Ag2PdO2 (Immm)
functional: DFT (PBEsol)
volume per atom: 13.3 Å³ per atom
experiment: volume 13.56 Å³/atom (diffraction)

CsRbZn2As2 (P-3m1)
functional: r²SCAN+rVV10
volume per atom: 28.9 Å³ per atom

Sc6Ge2Se3S (C2/m)
functional: r2SCAN meta-GGA
volume per atom: 20.2 Å³ per atom

Ta4Nb2MoWCo4 (Amm2)
functional: r2SCAN meta-GGA
volume per atom: 15.0 Å³ per atom

ScMg2 (Cmcm)
functional: HSEsol
volume per atom: 22.6 Å³ per atom

Rb2Ra2S2O (Cm)
functional: r2SCAN meta-GGA
volume per atom: 38.6 Å³ per atom

V5Se8 (C2/m)
functional: r²SCAN+rVV10
volume per atom: 19.9 Å³ per atom

BaPdO3 (P6_3cm)
functional: r2SCAN meta-GGA
volume per atom: 15.1 Å³ per atom

YInSc2Te2 (P4mm)
functional: vdW-DF2
volume per atom: 29.4 Å³ per atom

CuAu-I Ga0.5Al0.5As, (100)-plane biaxial strain: -2.25%
functional: r2SCAN meta-GGA
volume per atom: 22.1 Å³ per atom

Mg3BN3 (P4/mmm), +2.4% uniaxial strain along [110]
functional: rSCAN
volume per atom: 10.7 Å³ per atom
experiment: unstrained Mg3BN3 (P63/mmc): volume 12.46 Å³/atom (diffraction)

Mn4CP (I422)
functional: MS-B86bl
volume per atom: 10.4 Å³ per atom

Ca2Ga6SiGe (Amm2)
functional: PET-OMat-S (machine-learned potential)
volume per atom: 20.8 Å³ per atom

(NH4)2Ni(H2P2O7)2·2H2O (P-1)
functional: r²SCAN+U+rVV10
volume per atom: 9.0 Å³ per atom
experiment: volume 9.62 Å³/atom (301 K, diffraction)

Al2O3 (Pbca)
functional: r2SCAN meta-GGA
volume per atom: 8.4 Å³ per atom
experiment: Al2O3 (R-3c): volume 8.47 Å³/atom (300 K, diffraction)

Hf3Co4Zn (R-3m)
functional: r2SCAN meta-GGA
volume per atom: 14.6 Å³ per atom

Mn2Pd3O8 (C2/m)
functional: r²SCAN+U
volume per atom: 11.8 Å³ per atom

ScSb (P6_3/mmc), atoms initially in the NiAs-type arrangement
functional: MS1
volume per atom: 26.1 Å³ per atom
experiment: ScSb (Fm-3m): volume 25.05 Å³/atom (diffraction)

K2CdGeS4 (C2)
functional: HSE06 hybrid DFT
volume per atom: 27.6 Å³ per atom

Ca6Ag16N (Im-3m)
functional: r2SCAN meta-GGA
volume per atom: 20.4 Å³ per atom
experiment: volume 20.36 Å³/atom (diffraction)

YCo2B2 (C2/c)
functional: r2SCAN meta-GGA
volume per atom: 11.8 Å³ per atom
experiment: YCo2B2 (I4/mmm): volume 11.84 Å³/atom (diffraction)

CaLa2Zn (P4/mmm)
functional: r2SCAN meta-GGA
volume per atom: 34.0 Å³ per atom

Ag2Ga3 (P-3m1)
functional: HSE06 hybrid DFT
volume per atom: 19.1 Å³ per atom

zinc-blende MnN (F-43m)
functional: OFR2
volume per atom: 9.8 Å³ per atom